{"compound": "6H-SiC", "space_group": "P63mc", "method": "PBEsol", "entropy at 298.15 K [J/(mol K)]": 17.334, "expt.": "standard entropy 16.5 J/(mol K) (6-layer polytype, 298.15 K, evaluated compilation)"}
{"compound": "intermetallic TiCuAl", "space_group": "#156", "method": "PBEsol", "entropy at 298.15 K [J/(mol K)]": 91.95}
{"compound": "intermetallic CaMg2Bi2", "space_group": "#164", "system": "at a pressure of 1 GPa", "method": "PET-OMAD-S (machine-learned potential)", "entropy at 298.15 K [J/(mol K)]": 197.85}
{"compound": "2H delafossite copper gallium oxide (CuGaO2)", "method": "PET-OMAD-S (machine-learned potential)", "entropy at 298.15 K [J/(mol K)]": 87.60, "expt.": "CuGaO2 (R-3m): standard entropy 83.3 J/(mol K) (298 K)"}
{"compound": "cooperite (platinum(II) sulfide) (PtS)", "system": "at a pressure of 5 GPa", "method": "PBEsol", "entropy at 298.15 K [J/(mol K)]": 55.22, "expt.": "PtS (P42/mmc) at ambient pressure: standard entropy 55.1 J/(mol K) (298 K)"}
{"compound": "tungsten molybdenum silicide WMoSi4", "space_group": "#123", "method": "PBEsol", "entropy at 298.15 K [J/(mol K)]": 123.72}
{"compound": "lithium yttrium selenide LiYSe2", "space_group": "#166", "method": "PET-OMAD-S (machine-learned potential)", "entropy at 298.15 K [J/(mol K)]": 141.32}
{"compound": "Zn2STe", "space_group": "#160", "method": "PET-OMAD-S (machine-learned potential)", "entropy at 298.15 K [J/(mol K)]": 142.92}
{"compound": "tantalum hafnium carbide TaHfC2", "space_group": "#164", "method": "PBEsol", "entropy at 298.15 K [J/(mol K)]": 89.72}
{"compound": "intermetallic Rh3Ni", "space_group": "#187", "method": "PET-OMAD-S (machine-learned potential)", "entropy at 298.15 K [J/(mol K)]": 122.36}
{"compound": "Os", "space_group": "P63/mmc", "method": "PBEsol", "entropy at 298.15 K [J/(mol K)]": 31.90, "expt.": "standard entropy 32.635 J/(mol K) (hcp, 298.15 K)"}
{"compound": "thallium lutetium sulfide TlLuS2", "space_group": "#166", "method": "PBEsol", "entropy at 298.15 K [J/(mol K)]": 160.96}